layered CoLiO2 in R-3m by PBEsol => lattice constant a 2.815 Å, lattice constant c 13.80 Å, D_calc 5.149 g/cm^3, average nearest-neighbor distance ⟨dNN⟩ 1.951 Å; vs observed: a = 2.816, c = 14.08 Å (HT-LCO, layered), density 5.05 g/cm³ (layered rhombohedral)
dolomite MgCaC2O6, -1% (0001) biaxial strain by PBEsol => lattice constant a 4.770 Å, lattice constant c 16.03 Å, D_calc 2.908 g/cm^3, average nearest-neighbor distance ⟨dNN⟩ 1.476 Å, shortest center-to-vertex distance in the Mg coordination polyhedron 2.070 Å, longest Mg–neighbour distance in the first coordination sphere 2.070 Å; vs observed: unstrained MgCaC2O6 (dolomite, R-3): a = 4.812 Å (single crystal, X-ray diffraction), density 2.85 g/cm³ (specific gravity)
strontium tin titanium oxide Sr2SnTiO6 in P4/mmm by LDA => lattice constant a 3.953 Å, lattice constant c 7.875 Å, D_calc 5.907 g/cm^3, average nearest-neighbor distance ⟨dNN⟩ 2.104 Å, mean bond length at the Sn site for 6-fold coordination 1.997 Å
CuAu-ordered In0.5Ga0.5Sb in P-4m2 by PBE => lattice constant a 4.540 Å, lattice constant c 6.443 Å, D_calc 5.353 g/cm^3, average nearest-neighbor distance ⟨dNN⟩ 2.754 Å, mean bond length at the In site for 4-fold coordination 2.847 Å
FeCoB2 in I-4m2 by PBE => lattice constant a 2.943 Å, lattice constant c 14.68 Å, D_calc 7.125 g/cm^3, average nearest-neighbor distance ⟨dNN⟩ 1.954 Å, shortest center-to-vertex distance in the B coordination polyhedron 1.797 Å, longest B–neighbour distance in the first coordination sphere 1.797 Å
NbRuAl2 in I-4m2 by PBEsol => lattice constant a 3.947 Å, lattice constant c 7.684 Å, D_calc 6.879 g/cm^3, average nearest-neighbor distance ⟨dNN⟩ 2.754 Å
cubic TaKO3, at a pressure of 2 GPa by PBEsol => lattice constant a 3.977 Å, D_calc 7.074 g/cm^3, average nearest-neighbor distance ⟨dNN⟩ 2.153 Å, shortest center-to-vertex distance in the O coordination polyhedron 1.989 Å, longest O–neighbour distance in the first coordination sphere 1.989 Å, relative volume variation -0.952 %; vs observed: TaKO3 (cubic perovskite, Pm-3m) at ambient pressure: density 7.022 g/cm³ (calculated from crystal structure); TaKO3 (perovskite, Pm-3m) at ambient pressure: a = 3.989 Å
ordered Ge0.125Si0.875 in Pmm2 by PBEsol => lattice constant a 3.868 Å, lattice parameter b 7.742 Å, lattice constant c 5.461 Å, D_calc 2.734 g/cm^3, average nearest-neighbor distance ⟨dNN⟩ 2.360 Å, mean bond length at the Ge site for 4-fold coordination 2.398 Å
Ga4AlP5 in Imm2 by PBE => lattice constant a 3.896 Å, lattice parameter b 19.46 Å, lattice constant c 5.501 Å
ordered Ti2Ga0.5Al0.5C in P-6m2 by PBE => lattice constant a 3.073 Å, lattice constant c 13.60 Å
ordered ZnGe0.5Si0.5N2 in Pc, -1.5% (010) biaxial strain by PBEsol => lattice constant a 5.033 Å, lattice parameter b 5.397 Å, lattice constant c 7.999 Å, D_calc 5.644 g/cm^3, average nearest-neighbor distance ⟨dNN⟩ 1.820 Å, shortest center-to-vertex distance in the Zn coordination polyhedron 1.991 Å
antifluorite Li2Te, at a pressure of 1.5 GPa by PBEsol => lattice constant a 6.347 Å, D_calc 3.675 g/cm^3, average nearest-neighbor distance ⟨dNN⟩ 2.748 Å, shortest center-to-vertex distance in the Te coordination polyhedron 2.748 Å, longest Te–neighbour distance in the first coordination sphere 2.748 Å, relative volume variation -4.857 %; vs observed: Li2Te (fluorite, Fm-3m) at ambient pressure: a = 6.5 Å (X-ray diffraction), density 3.39 g/cm³ (X-ray)
Al3BN2P2 in P-4m2, +2.4% axial strain in the [001] direction by r2SCAN => lattice constant a 3.295 Å, lattice constant c 9.548 Å, D_calc 2.910 g/cm^3, average nearest-neighbor distance ⟨dNN⟩ 1.960 Å, shortest center-to-vertex distance in the N coordination polyhedron 1.937 Å, longest N–neighbour distance in the first coordination sphere 1.952 Å
strontium magnesium antimonide SrMg2Sb2 in P-3m1 by PBEsol => lattice constant a 4.702 Å, lattice constant c 7.758 Å, D_calc 4.246 g/cm^3, average nearest-neighbor distance ⟨dNN⟩ 2.962 Å, shortest center-to-vertex distance in the Sr coordination polyhedron 3.354 Å, longest Sr–neighbour distance in the first coordination sphere 3.354 Å; vs observed: a = 4.7, c = 7.83 Å (diffraction), density 4.2 g/cm³ (Al2CaSi2 type, X-ray density)
B11 CuTi, +1% (001) biaxial strain by PBEsol => lattice constant a 3.109 Å, lattice constant c 5.771 Å, D_calc 6.634 g/cm^3, average nearest-neighbor distance ⟨dNN⟩ 2.576 Å, shortest center-to-vertex distance in the Ti coordination polyhedron 2.611 Å, longest Ti–neighbour distance in the first coordination sphere 3.109 Å; vs observed: unstrained CuTi (amorphous): density 6.25 g/cm³; unstrained CuTi (γ, B11, P4/nmm): a = 3.12, c = 5.9 Å
NaCl-type LiH by PBEsol => lattice constant a 3.974 Å, D_calc 0.841 g/cm^3, average nearest-neighbor distance ⟨dNN⟩ 1.987 Å, mean bond length at the H site for 6-fold coordination 1.987 Å; vs observed: a = 4.09 Å (cF8), density 0.8 g/cm³ (rock-salt)
intermetallic Rh3Ni2 in C2/m by PBE => lattice constant a 8.672 Å, lattice parameter b 2.671 Å, lattice constant c 6.439 Å, D_calc 10.96 g/cm^3, average nearest-neighbor distance ⟨dNN⟩ 2.588 Å, β (conventional cell) 120.0 °
B2 ZnY by PBEsol => lattice constant a 3.520 Å, D_calc 5.875 g/cm^3, average nearest-neighbor distance ⟨dNN⟩ 3.048 Å; vs observed: a = 3.56 Å (diffraction)
tetragonal NbKO3 by PBE => lattice constant a 3.994 Å, lattice constant c 4.202 Å, D_calc 4.458 g/cm^3, average nearest-neighbor distance ⟨dNN⟩ 2.099 Å, mean bond length at the K site for 12-fold coordination 2.877 Å; vs observed: a = 3.997 Å (tetragonal perovskite); NbKO3 (rhombic, Amm2): density 4.64 g/cm³
intermetallic TiW2 in P-3m1 by PBEsol => lattice constant a 4.437 Å, lattice constant c 2.743 Å, D_calc 14.75 g/cm^3, average nearest-neighbor distance ⟨dNN⟩ 2.708 Å
kotulskite (PdTe) in P6_3/mmc by PBEsol => lattice constant a 4.158 Å, lattice constant c 5.612 Å, D_calc 9.248 g/cm^3, average nearest-neighbor distance ⟨dNN⟩ 2.781 Å; vs observed: a = 4.14 Å (NiAs type), density 9.18 g/cm³ (kotulskite, nickeline type)
intermetallic PtAuSn4 in R-3m, Ga substituting for Sn (Ga_Sn) (10-fold site), 1 out of 16 by PBE => lattice constant a 4.679 Å, lattice constant c 23.14 Å, average distance from the dopant site to its 10 nearest neighbors 3.059 Å, per-atom volume change ΔV/V0 -1.453 %
rhombohedral Al4C3 in R-3m, at a pressure of 5 GPa by PBEsol => lattice constant a 3.308 Å, lattice constant c 24.74 Å, D_calc 3.059 g/cm^3, average nearest-neighbor distance ⟨dNN⟩ 1.948 Å, shortest center-to-vertex distance in the Al coordination polyhedron 1.903 Å, longest Al–neighbour distance in the first coordination sphere 2.148 Å; vs observed: Al4C3 (D71, R-3m) at ambient pressure: density 2.95 g/cm³; Al4C3 (D7_1 type, R-3m) at ambient pressure: a = 3.33, c = 24.98 Å
PdSeS in Pca2_1, Sb substituting for Se (Sb_Se), 1 out of 8 by PBEsol => lattice constant a 5.737 Å, lattice parameter b 6.842 Å, lattice constant c 5.799 Å, average distance from the dopant site to its 3 nearest neighbors 2.548 Å, per-atom volume change ΔV/V0 -5.387 %